DFT results

compound; space group; theory; remark; bulk modulus [GPa]; experimental value
LiY₃C; Pm3̄m; r2SCAN; -; 62; -
Ba₂SrCaRh; P4/mmm; r2SCAN; -; 20; -
CsCl-type YAu; -; r2SCAN; -; 95; -
NiMn2Ti3(PO4)6; R3; r²SCAN+U; -; 132; -
LiSbTeO₆; R3; r2SCAN; -; 132; -
Sc₅CuZn₄; P4/mmm; r2SCAN; -; 85; -
Y4Pt2Zn; R-3m; r2SCAN; -; 84; -
TlC₄O₂F₂; P1̄; r2SCAN; -; 21; -
CdTlAs; Pnma; r2SCAN; -; 45; -
Pt₂HfO₆; P3̄1m; r2SCAN; -; 230; -
YAg₂Si₂; I4/mmm; PET-OMat-S (machine-learned potential); -; 98; -
MnAmOTe₂; C2/m; r2SCAN; -; 58; -
ScH2Cl; P-3m1; r2SCAN; -; 34; -
Cu₃FeS₈; R3̄; r2SCAN; -; 102; -
InSe; R-3m; r²SCAN+rVV10; -; 28; InSe (3-layer polytype, R3m): bulk modulus 35 GPa (ultrasonic measurement)
CuCoS₂; R3̄m; r2SCAN; -; 109; -
Cu2PtIn; P4/mmm; r2SCAN; -; 158; -
CoOF₃; C2/m; r²SCAN+U+rVV10; -; 46; -
NbReSi; P6̄2m; r2SCAN; -; 262; -
L21 Cu₂ZrIn; -; r2SCAN; -; 130; -
BaCoZn₃; Pm3̄m; r2SCAN; -; 60; -
GdHg₅; P6̄2m; r2SCAN; -; 54; -
Ba₃Au₄Ge₄; Immm; r2SCAN; -; 61; -
Hf₄Nb₄InGa; Cmmm; PET-OMat-S (machine-learned potential); -; 122; -
Bi3Co3O11; Pn-3; r2SCAN; -; 178; -
Sc2Hf4Pd16Si7; P4/mmm; LDA; -; 203; -
Sn₂HgO₂Cl₂; C2/m; LDA; doubtful: it relaxed to a cell whose proportions differ from the given one's by over 8%; 40; -
LaMgPtAl; Cmc2₁; r2SCAN; -; 76; -
ScCl₃·6H₂O; P2₁/c; r²SCAN+rVV10; -; 19; -
BaScAuTe3; P21/m; PBEsol; -; 37; -
Mg₂TaAl₅; I4/mmm; r2SCAN; -; 92; -
SrCoSb; P6₃/mmc; HSE06; doubtful: the run may have ended in a false, metastable or unconverged electronic or spin state; 65; -